Computed values

DFT-HSE06 gives anti-ThCr2Si2-type La₂BiO₂ (-0.8% biaxial strain in the (001) plane) an electronic DOS in a window of about ±0.2 eV centered on the Fermi energy of 0.122 states/eV per atom, an energy relative to the unstrained structure of 1.346 meV per atom and a mean in-plane stress (negative in compression) of -1.172 GPa. HSE03 predicts that tetragonal CaNiPN [P4/nmm] has an electronic DOS in a window of about ±0.2 eV centered on the Fermi energy of 0.303 states/eV per atom. DFT-PBEsol predicts that tetragonal VNi₂Al₃ [P4/mmm] has an electronic DOS in a window of about ±0.2 eV centered on the Fermi energy of 0.459 states/eV per atom. DFT-HSE06 gives hexagonal Mg₃Y₃PtCu₂ [P-62m] (at 4 GPa) an electronic DOS in a window of about ±0.2 eV centered on the Fermi energy of 0.741 states/eV per atom. mBEEF gives hexagonal Mn₂Ge [P6₃/mmc] (-1% uniaxial strain along [0001]) an electronic DOS in a window of about ±0.2 eV centered on the Fermi energy of 0.513 states/eV per atom, a near-EF spin polarization of -22.42 % and a maximum local spin moment of 3.355 μB. DFT-PBEsol predicts that tetragonal Fe₃Ni₄Ga [I4/mmm] has an electronic DOS in a window of about ±0.2 eV centered on the Fermi energy of 0.712 states/eV per atom, a near-EF spin polarization of -40.20 %, a Hill shear modulus of 88.94 GPa, a VRH Young's modulus of 232.6 GPa, a c11 of 260.0 GPa and a c12 of 171.1 GPa. DFT-r2SCAN predicts that monoclinic Zr₂CoNi [P2₁/m] (+0.5% biaxial strain in the (001) plane) has an electronic DOS in a window of about ±0.2 eV centered on the Fermi energy of 0.816 states/eV per atom, an energy relative to the unstrained structure of 0.387 meV per atom and a mean in-plane stress (negative in compression) of 0.730 GPa. DFT-HSE06 predicts that tetragonal IrPtPd₄Au₂ [I4/mmm] (remark: doubtful: the average over energy may be far from the value at the Fermi level itself, and can even change the other way) has an electronic DOS in a window of about ±0.2 eV centered on the Fermi energy of 0.560 states/eV per atom. HSE12s predicts that Ag2CuAl3 [Cmmm] (on the lattice of Ru2CuAl3) has an electronic DOS in a window of about ±0.2 eV centered on the Fermi energy of 0.233 states/eV per atom. DFT-PBEsol predicts that tetragonal NiAg₆Al [P4/mmm] has an electronic DOS in a window of about ±0.2 eV centered on the Fermi energy of 0.428 states/eV per atom, a Hill shear modulus of 35.93 GPa, a VRH Young's modulus of 98.61 GPa, a c11 of 150.7 GPa, a c12 of 121.3 GPa and a c13 of 114.0 GPa. As measured, unstrained CrPt3 (Pm-3m) has an ordered moment of 2.88 μB (for Cr, polarized neutron diffraction). DFT-PBEsol gives L12 CrPt₃ [Pm-3m] (+1.5% biaxial strain in the (110) plane) an electronic DOS in a window of about ±0.2 eV centered on the Fermi energy of 1.216 states/eV per atom, an avg. Fermi velocity vF of 2.911 10⁵ m/s, a near-EF spin polarization of 58.19 %, a maximum local spin moment of 2.712 μB, an energy relative to the unstrained structure of 9.335 meV per atom and a mean in-plane stress (negative in compression) of 6.795 GPa. MS-PBEl gives a (100)-oriented film of BaAuSn (about 10 Å thick (on the ordered crystal's own axes)) an electronic DOS in a window of about ±0.2 eV centered on the Fermi energy of 0.399 states/eV per atom. DFT-r2SCAN gives the (001) surface plane of monoclinic Pd₂Au₄In₃ [C2/c] (10.2 Å film) an electronic DOS in a window of about ±0.2 eV centered on the Fermi energy of 0.276 states/eV per atom. DFT-r2SCAN predicts that the (010) surface plane of monoclinic MgSc₅Se₆ [C2/m] (11.5 Å film) has an electronic DOS in a window of about ±0.2 eV centered on the Fermi energy of 0.565 states/eV per atom. DFT-r2SCAN gives hexagonal HfB₂ (+2% uniaxial strain along [1-100]) an electronic DOS in a window of about ±0.2 eV centered on the Fermi energy of 0.103 states/eV per atom, an energy relative to the unstrained structure of 6.997 meV per atom and a uniaxial stress σ (positive in tension) of 11.16 GPa. mBEEF predicts that tetragonal Sc₃Au₂Rh [P4/mmm] has an electronic DOS in a window of about ±0.2 eV centered on the Fermi energy of 0.629 states/eV per atom. DFT-PBEsol predicts that a (11-20) film of LaAgPb (about 7 Å thick) has an electronic DOS in a window of about ±0.2 eV centered on the Fermi energy of 0.815 states/eV per atom. BLYP predicts that tetragonal CoMn₃Ni₄ [P4/mmm] (+2.4% uniaxial strain along [110], other dimensions held) (remark: not the ground state) has an electronic DOS in a window of about ±0.2 eV centered on the Fermi energy of 1.334 states/eV per atom, a near-EF spin polarization of 14.70 % and a maximum local spin moment of 1.723 μB. DFT (LDA) predicts that BeAg2GeTe4 [I-42m] has an electronic DOS in a window of about ±0.2 eV centered on the Fermi energy of 0.284 states/eV per atom. DFT-r2SCAN predicts that orthorhombic IrNi₃Ge₂Si₂ [Amm2] has an electronic DOS in a window of about ±0.2 eV centered on the Fermi energy of 0.176 states/eV per atom. DFT-HSE06 gives hexagonal Y₃AgAl₅ [P-62m] an electronic DOS in a window of about ±0.2 eV centered on the Fermi energy of 0.310 states/eV per atom. DFT-HSE06 predicts that rhombohedral CuPtO₃ [R-3] has an electronic DOS in a window of about ±0.2 eV centered on the Fermi energy of 0.523 states/eV per atom. LDA (VWN) gives rhombohedral Y₃Si₂ [R-3m] an electronic DOS in a window of about ±0.2 eV centered on the Fermi energy of 1.278 states/eV per atom. DFT-HSE06 gives tetragonal CaAuGa₆ [P4/mmm] (at 20 GPa) an electronic DOS in a window of about ±0.2 eV centered on the Fermi energy of 0.104 states/eV per atom. HLE17 gives cubic HgAt [Fm-3m] an electronic DOS in a window of about ±0.2 eV centered on the Fermi energy of 0.656 states/eV per atom and an avg. Fermi velocity vF of 6.095 10⁵ m/s. r²SCAN+rVV10 gives orthorhombic SnSTe [Aem2] an electronic DOS in a window of about ±0.2 eV centered on the Fermi energy of 0.249 states/eV per atom. r²SCAN+SOC predicts that tetragonal Au₂In₃Sn [P-4m2] has an electronic DOS in a window of about ±0.2 eV centered on the Fermi energy of 0.283 states/eV per atom. DFT-PBEsol gives Ti2VSi3 [Amm2] an electronic DOS in a window of about ±0.2 eV centered on the Fermi energy of 0.656 states/eV per atom. HISS predicts that rhombohedral MgHf₂C [R3m] (on the lattice of MgTi2C) has an electronic DOS in a window of about ±0.2 eV centered on the Fermi energy of 0.478 states/eV per atom and an avg. Fermi velocity vF of 3.931 10⁵ m/s. DFT-PBEsol predicts that trigonal NiCuSb₂ [P-3m1] (+2% biaxial strain in the (11-20) plane, other dimensions held) has an electronic DOS in a window of about ±0.2 eV centered on the Fermi energy of 0.394 states/eV per atom, an avg. Fermi velocity vF of 7.154 10⁵ m/s, an energy relative to the unstrained structure of 10.31 meV per atom and a mean in-plane stress (negative in compression) of 4.324 GPa. SG4 predicts that the (110) surface plane of monoclinic W₅Ag₂ [C2/m] (8.7 Å film) has an electronic DOS in a window of about ±0.2 eV centered on the Fermi energy of 0.716 states/eV per atom. DFT-HSE06 predicts that tetragonal CuGeP₂ [I-42d] has an electronic DOS in a window of about ±0.2 eV centered on the Fermi energy of 0.443 states/eV per atom.